First-principles data

formula	space group	case	method	remark	result	measured
CoSn (20-21) on tetragonal molybdenum dioxide (100)	-	-	r2SCAN+rVV10	-	work of separation 1.73 J m-2; minimum distance across the interface d_min 1.88 Å; contact potential across the interface -1.61 eV	-
Tl2BiFeO6	C2/c, no. 15	-	r2SCAN+U	-	density of states effective mass for electrons 3.8 m_e; effective density of states for electrons at room temperature 1.8e+20 cm^-3; spacing of the two lowest conduction bands in the spin channel of the CBM 0.06 eV; mh 5.3 m_e; hole DOS mass mdh 10 m_e; effective valence band density of states (300 K) 8e+20 cm^-3	-
delafossite cuprous aluminate	R-3m, no. 166	under uniaxial strain of +1% in the [0001] direction	r²SCAN	-	mean atomic volume 10.0 A^3/atom	unstrained CuAlO2 (R-3m): volume = 10.04 Å³/atom (diffraction)
Hf2NbAg	P4/mmm	neutral Hf vacancy, 32-atom cell, from the pure elements	PBEsol	-	ΔEf 2.81 eV	-
Mg2ZnSeS2	Cmc2_1, no. 36	-	r²SCAN	-	shortest Zn–S bond length 2.35 Å; shortest Mg–S bond length 2.45 Å; shortest Zn–Se bond length 2.46 Å	-
AgSbOS	P2_1, no. 4	-	r²SCAN	-	CB effective mass me* at 24° from the a* direction 0.42 m_e; me* along b 0.44 m_e; electron mass 2° off the [10−1] direction 0.79 m_e	-
CaLa2Ni6Pt3	R-3m, no. 166	-	r2SCAN with spin–orbit coupling	-	orbital moment of Ni for c-axis magnetisation 0.021 μ_B	-
Al2MoO6	P42/mnm	electrons	r2SCAN with spin–orbit coupling	The undoped crystal's own electrons and holes change the coefficient by 10 μV/K or more up to 10¹⁸ per cm³ at 900 K, and the second set's often at heavier doping and lower temperature too. Those values hang on the gap, and on giving electrons and holes the same relaxation time. r2SCAN usually makes a gap too narrow. HSE06 gives these bands a gap of 2.21 eV	900 K Seebeck coefficient when doped to 1e+18 carriers per cubic centimeter -662 μV/K; 900 K Seebeck coefficient when doped to 1e+19 carriers per cubic centimeter -480 μV/K; 900 K Seebeck coefficient when doped to 1e+20 carriers per cubic centimeter -286 μV/K; 900 K Seebeck coefficient when doped to 1e+21 carriers per cubic centimeter -118 μV/K	-
ordered In0.75Al0.25P	I-42m, no. 121	at the lattice parameters of In3AlAs4	HSE06	-	calculated minimum vertical band gap 1.299 eV	In0.75Al0.25P (alloy, P63mc): band gap = 2.05 eV (nanostructure, 300 K, cathodoluminescence)
ordered Mg0.5Zn0.5S	Pmc2_1, no. 26	-	HSE06	-	calculated VBM–CBM gap 3.89 eV	-
Dy3NiGaS7	P6_3, no. 173	-	r²SCAN	-	ab-plane effective electron mass 6.4 m_e; electron m* (∥ c) 4.8 m_e	-
Cu2HgSnS4	I-42m, no. 121	-	r2SCAN with spin–orbit coupling	The undoped crystal's own electrons and holes change the coefficient by 10 μV/K or more up to 10¹⁹ per cm³ at 300 K, up to 10²⁰ at 600 K and up to 10²⁰ at 900 K, and the second set's often at heavier doping and lower temperature too. Those values, of which some even have their sign reversed, hang on the gap, and on giving electrons and holes the same relaxation time. r2SCAN usually makes a gap too narrow. HSE06 gives these bands a gap of 0.70 eV	intrinsic electrical conductivity in the a direction divided by the relaxation time at room temperature 0.49 ×10¹⁸ per Ω m s; intrinsic electrical conductivity in the a direction divided by the relaxation time at 600 K 1.6 ×10¹⁸ per Ω m s; intrinsic electrical conductivity in the a direction divided by the relaxation time at 900 K 3.2 ×10¹⁸ per Ω m s; c-axis electrical conductivity per relaxation time σ/τ of the undoped material at room temperature 0.77 ×10¹⁸ per Ω m s; c-axis electrical conductivity per relaxation time σ/τ of the undoped material at 600 K 2.1 ×10¹⁸ per Ω m s; c-axis electrical conductivity per relaxation time σ/τ of the undoped material at 900 K 4.0 ×10¹⁸ per Ω m s	-